Simulation summary

TaRu2P2 (P-3m1, No. 164) by SevenNet-l3i5 (machine-learned potential) => volume 15.3 Å³ per atom
RuPdP (F-43m, No. 216) by vdW-DF-C09 => volume 14.3 Å³ per atom
Ag4Sb3Se8 (R-3m) by r²SCAN+rVV10 => volume 25.1 Å³ per atom
Cd3In2Se6 (R3, No. 146) by r2SCAN => volume 29.6 Å³ per atom
MnB4 (Immm, No. 71), spins 120° spiral by LDA => volume 7.0 Å³ per atom; vs measured: MnB4 (C2/m): volume 7.33 Å³/atom (diffraction)
SmRh2Sn4 (Pnma, No. 62) by r2SCAN => volume 21.2 Å³ per atom
LaPtAlGe (Cmcm), +2% uniaxial strain along [010] by r2SCAN => volume 21.1 Å³ per atom
LaPt (P63/mmc, No. 194) by HSE06 => volume 26.6 Å³ per atom
Nb2TaV3 (R-3m, No. 166) by r²SCAN+D3(BJ)-ATM => volume 15.9 Å³ per atom
Ti4InO3 (P63/mmc) by PBEsol => volume 11.7 Å³ per atom
LiCuInGaTe4 (I-4, No. 82) by PET-OMat-S (machine-learned potential) => volume 30.8 Å³ per atom
ZrTi2SSe5 (Cm, No. 8) by HSE06+D3(BJ) => volume 21.2 Å³ per atom
K2FeF5 (C2/m, No. 12) by r²SCAN+U => volume 14.9 Å³ per atom; vs measured: volume 15.10 Å³/atom (296 K, diffraction)
MnBe4 (R-3m) by r2SCAN => volume 8.8 Å³ per atom
InGaPAs (R3m), -1.5% biaxial strain in the (0001) plane by HSE06 => volume 23.8 Å³ per atom
Mg4SSe2Te (Pmm2, No. 25) by MS0 => volume 27.1 Å³ per atom
CaPdAs2 (Cmcm) by r2SCAN => volume 21.1 Å³ per atom
Ti2BiSb3 (Fmm2, No. 42) by PET-OMAD-S (machine-learned potential) => volume 21.7 Å³ per atom
Ta3Co2Cu (P-3m1) by r2SCAN => volume 14.2 Å³ per atom
Sr3In3Sn2 (Cmcm, No. 63) by r2SCAN => volume 31.6 Å³ per atom
Ac2CdOsO8 (P-1, No. 2) by r2SCAN => volume 14.4 Å³ per atom
SrFeOsO6 (P312, No. 149) by r²SCAN+U => volume 13.8 Å³ per atom
B0.933V0.067N (P63/mmc, No. 194), statistically disordered mixed crystal by r²SCAN+rVV10 => volume 9.6 Å³ per atom
Sr2TiRh4As3 (P-4m2, No. 115) by r2SCAN => volume 18.6 Å³ per atom